Computed values

Q: What does r²SCAN give for Zn<sub>2</sub>SiO<sub>4</sub>-V?
A: The hull distance is 83 meV atom⁻¹, the E<sub>coh</sub> per atom is 4.89 eV per atom and the mass density is 5.35 g/cc.
When it is measured, the density is 5.34 g/cm³ (beta (modified spinel)).

Task: estimate the TPSS result for VRh3 [Pm-3m] (+2.4% biaxial strain in the (111) plane).
Answer: mean atomic volume 14 Å³/atom
When unstrained VRh3 (Pm-3m) is measured, the volume is 13.55 Å³/atom (diffraction).

Q: What does r²SCAN shifted to the HSE06 gap give for Y6CrO12 [R-3]?
A: The theoretical onset energy in excess of the band gap E<sub>g</sub> is 0.08 eV, the direct-transition absorption onset at α = 10 × 10⁴ cm⁻¹ is 1.97 eV, the coefficient of direct absorption for 589 nm light is 19 per μm and the η<sub>max</sub> of an ideal 0.5 μm thick solar cell (direct transitions only) is 23.1 %.

Task: estimate the r²SCAN+rVV10 shifted to the HSE06 gap result for Cs<sub>2</sub>TlVSe<sub>4</sub> [I-42m, No. 121].
Answer: ordinary-ray index of refraction at a wavelength of 589 nm 2.52 and refractive index n<sub>c</sub> at 589 nm 3.46

Task: estimate the SCAN result for NbON [I4<sub>1</sub>md, No. 109].
Answer: mass density 5.19 g/cc

Task: estimate the PBEsol+DMFT result for WRuCu [I4mm, No. 107].
Answer: largest paramagnetic-state d-shell local moment at long times 0.202 μB, maximum instantaneous local moment of a d shell 1.514 μB and quasiparticle mass enhancement factor m*/m<sub>b</sub> 1.149

Q: What does B3LYP give for AgAsSe<sub>2</sub> [R-3m, No. 166]?
A: The theoretical smallest direct gap is 1.47 eV.
As measured, AgAsSe2 (rocksalt (B1), Fm-3m) has a band gap of 0.9 eV.

Q: What does PBEsol+SOC give for Ti<sub>3</sub>Mn<sub>2</sub>Fe [P4/mmm, No. 123] ((001) plane strained biaxially by -1.5%) (remark: doubtful)?
A: The magnetic moment per atom is 0.1 Bohr magnetons per atom.

Task: estimate the r²SCAN+rVV10 result for 50GeO<sub>2</sub>-50SiO<sub>2</sub> glass (mol%) (remark: a learned potential made the glass; this method failed its lab check; its conductivities tend to be low).
Answer: Allen–Feldman thermal conductivity κ<sub>AF</sub> at room temperature 0.662 W/mK and thermal diffusivity a (T = 300 K) 0.386 mm²/s

Q: What does r²SCAN give for SrZrP<sub>2</sub> [R-3m, No. 166]?
A: The Fermi-level density of states is 0.099 per eV per atom.

Q: What does r²SCAN give for LaInTeO<sub>6</sub> [P-31c, No. 163]?
A: The ratio of bulk modulus to shear modulus is 2.49, the P-wave velocity V<sub>P</sub> is 5.79 km s⁻¹, the shear wave velocity is 2.96 km s⁻¹, the average sound velocity is 3.32 km s⁻¹, the Debye temperature is 406 K and the minimum phonon thermal conductivity is 1.1 W/mK.

Q: What does r²SCAN+D3(BJ) give for In<sub>7</sub>GaSe<sub>4</sub>S<sub>4</sub> [P3m1, No. 156] (at p = 1 GPa)?
A: The mean atomic volume is 26 Å³/atom.

Task: estimate the r²SCAN result for BiAlTeO<sub>6</sub> [P-31c, No. 163] (at a temperature of 300 K).
Answer: phonon frequency below which 50% of the heat is carried 65 cm⁻¹ and phonon frequency below which 90% of the heat is carried 301 cm⁻¹

Q: What does HSE06 with spin–orbit coupling give for half-Heusler TiNiSn [F-43m, No. 216]?
A: The intrinsic Seebeck coefficient at room temperature with DOS scattering is -833 uV/K, the intrinsic Seebeck coefficient at 600 K with DOS scattering is -412 uV/K and the intrinsic Seebeck coefficient at 900 K with DOS scattering is -274 uV/K.

Task: estimate the PBE0 result for Hf3S4Se2 [Cm].
Answer: theoretical smallest direct gap 2.409 eV

Task: estimate the r²SCAN result for Pt<sub>8</sub>Ga<sub>3</sub>Ge [Pm, No. 6].
Answer: theoretical band-gap energy (incl. SOC) 0.00 eV

Task: estimate the r²SCAN result for SrRu<sub>4</sub>Sn<sub>6</sub> [I-42m, No. 121].
Answer: worst-axis ρ<sub>0λ</sub> 96.7 ×10⁻¹⁶ Ω m²

Q: What does r²SCAN give for Ba2MgSi2O7 [P-421m]?
A: The root-mean-square displacement of Ba along one axis at 0 K is 0.037 Å, the root-mean-square displacement of Mg along one axis at 0 K is 0.050 Å, the root-mean-square displacement of Si along one axis at 0 K is 0.042 Å and the root-mean-square displacement of O along one axis at 0 K is 0.059 Å.

Q: What does r²SCAN give for Ba<sub>3</sub>Pt<sub>7</sub>Al<sub>2</sub> [R-3m, No. 166]?
A: The theoretical band gap is 0.0 eV.

Task: estimate the HSE result for RbMgH<sub>2</sub>F [P4/mmm, No. 123].
Answer: theoretical smallest direct gap 5.052 eV

Task: estimate the r²SCAN result for Hf<sub>2</sub>N<sub>2</sub>O [C2/m, No. 12].
Answer: mean atomic volume 12 Å³/atom

Q: What does r²SCAN give for La<sub>2</sub>Pt<sub>3</sub>Al<sub>4</sub>Si<sub>2</sub> [Cmmm, No. 65]?
A: The mean atomic volume is 19 Å³/atom.

Task: estimate the HSE result for N<sub>O</sub> in Ca<sub>3</sub>SiO [Imma, No. 74].
Answer: acceptor level (0/-) above E<sub>v</sub> 0.00 eV and acceptor level (0/-) below E<sub>c</sub> 0.59 eV

Q: What does r²SCAN give for ZnGa2GeAs4 [I-42m]?
A: The shear modulus G is 46 GPa and the modulus of elasticity is 113 GPa.